First-principles data

* P63mc MoN(10-11) on Im-3m W(110): r²SCAN+rVV10 work of separation 5.19 J/m², shortest distance across 2.01 Å, contact potential -1.04 eV
* Ca₂Pt₃Rh [R3̄m, no. 166]: HISS computed band gap 0.00 eV
* Cd₇Te₈Zn (100) surface [F4̄3m, no. 216], terminated by a half-occupied layer of Cd, with 4 Te beneath: r²SCAN+rVV10 surface energy 0.46 J/m2
* ScVTe2O8 [P21/c]: r²SCAN+rVV10 field gradient Vzz (Sc) -1.77 ×10²¹ V/m², field gradient's asymmetry (Sc) 0.41, quadrupole coupling size (Sc) 9.40 MHz, highest NQR line (Sc) 1.98 MHz, field gradient Vzz (V) 2.89 ×10²¹ V/m², field gradient's asymmetry (V) 0.82
* wurtzite AlN: r²SCAN0 computed band gap 6.89 eV; vs lab value: band gap = 6.28 eV (wurtzite, 300 K)
* AgRh₂Zn₉ [P4/mmm, no. 123]: r2SCAN reflectance (450 nm) 48 %, reflectance (550 nm) 60 %, reflectance (633 nm) 66 %, reflectance (650 nm) 68 %
* AgCuHgSiTe4 [I-4]: r2SCAN volume 29.7 Å³/atom
* O₂Sc [C2/m, no. 12], +2.4% isotropic strain within the (001) plane: PBEsol (remark: doubtful) mean electron mass 1.70 m_e
* BN₄PSi [R3, no. 146], (101̄0) biaxial strain, ε∥ = +4.5%, ε⊥ = 0: r2SCAN mean distance to the nearest neighbour 1.530 Å, shortest distance from B to its first shell of neighbours 1.467 Å, longest distance from B to its first shell of neighbours 1.499 Å
* AgNpRbSe₃ [Cmcm, no. 63]: r²SCAN+rVV10 electrons per atom (filled shells, Rb 4p) 6.0, band centre from the valence band top (filled shells, Rb 4p) -10.59 eV, electrons per atom (filled shells, Ag 4d) 9.7, band centre from the valence band top (filled shells, Ag 4d) -3.83 eV, electrons per atom (filled shells, Np 6d) 2.3, electrons per atom (filled shells, Np 5f) 4.0
* AgRuSc₂ [P4/mmm, no. 123]: r2SCAN volume 18.2 Å³/atom
* Ac6Sb5F3 [P2/c]: r²SCAN+rVV10 density 7.66 g/cm³, energy above competing phases 69 meV/atom, cohesive energy 5.16 eV/atom
* CuO₆RhSr₃ [C2/c, no. 15]: r2SCAN site moments (Cu) 0.59 μB, site moments (Rh) -0.49 μB
* Ti3Mo3Hg [P4/nmm]: r2SCAN density 9.06 g/cm³, cohesive energy 4.56 eV/atom, states at Fermi level 1.097 per eV per atom
* gamma-InSe, two-dimensional (2D) nanosheet, layer count 1: r²SCAN+D4 cleavage energy 0.20 J/m2
* BaGeHfO₅ [C2/c, no. 15]: r2SCAN gap slope with pressure 35.6 meV/GPa, computed gap slope with log volume -4.01 eV, computed least direct gap slope with log volume -3.36 eV, hydrostatic bulk modulus 113 GPa
* AgCo₂S₄ [Fd3̄m, no. 227]: HSE06 computed band gap 0.00 eV
* Ba₂LaNbO₆ (001) surface [C2/m, no. 12], terminated by a half-occupied layer of La, with O beneath, from the bulk band edges: r2SCAN surface electron affinity -0.38 eV
* O₄RuSb [P2₁/c, no. 14]: r2SCAN elastic constant (C11) 327 GPa, elastic constant (C12) 188 GPa, elastic constant (C13) 166 GPa, elastic constant (C22) 285 GPa, elastic constant (C23) 170 GPa, elastic constant (C33) 418 GPa
* FeGaIr₂ [Fm3̄m, no. 225]: r2SCAN mean Bader basin volume (Ir) 17.8 Å³, mean Bader basin volume (Fe) 9.2 Å³, mean Bader basin volume (Ga) 9.9 Å³
* B₂Ga₂InSb₅ [R3m, no. 160], 1.5 GPa: SevenNet-0 (machine-learned potential) (remark: doubtful: it relaxed to a cell whose proportions differ from the given one's by over 8%) volume 24.5 Å³/atom
* AlMn₅Si₄ [P4/mmm, no. 123]: r2SCAN energy of formation -0.21 eV/atom
* AsNi₂Se₂, two-dimensional (2D) nanosheet, bilayer, parallel stacking, Se over Se: LDA density of states within about 0.2 eV of the Fermi level 0.550 states/eV per atom
* pyrite-type P₂Pt [Pa3̄, no. 205]: r2SCAN volume 15.6 Å³/atom; vs lab value: volume = 15.40 Å³/atom (diffraction)
* LaPd₂Zn [Pnma, no. 62]: r2SCAN mean Bader basin volume (La) 21.4 Å³, mean Bader basin volume (Pd) 21.3 Å³, mean Bader basin volume (Zn) 13.9 Å³
* Ag₂F₄O₂W [Pbcn, no. 60]: r2SCAN nearest neighbours (W–O) 1.75 Å, nearest neighbours (W–F) 1.91 Å, nearest neighbours (Ag–F) 2.35 Å, nearest neighbours (Ag–O) 2.39 Å
* C₅H₉NO₃S [P1, no. 1]: PBEsol+D3(BJ) energy of formation -0.57 eV/atom
* Lu2VNiO6 [R-3], on the lattice of La2VNiO6: HSE06 computed band gap 2.65 eV
* NbTa₈Zr [P1̄, no. 2]: BEEF-vdW volume 18.8 Å³/atom
* CaF₈Mg₂Zn [Cmmm, no. 65], 300 K: r2SCAN lattice thermal conductivity within one 100 nm grain (a) 5.3 W/(m K), lattice thermal conductivity within one 100 nm grain (b) 4.0 W/(m K), lattice thermal conductivity within one 100 nm grain (c) 6.2 W/(m K)
* Ta5Nb2W [Pbam]: r2SCAN volume 17.9 Å³/atom
* CaNi3Al2 [P6/mmm]: r2SCAN states at the Fermi level 0.29 per eV per atom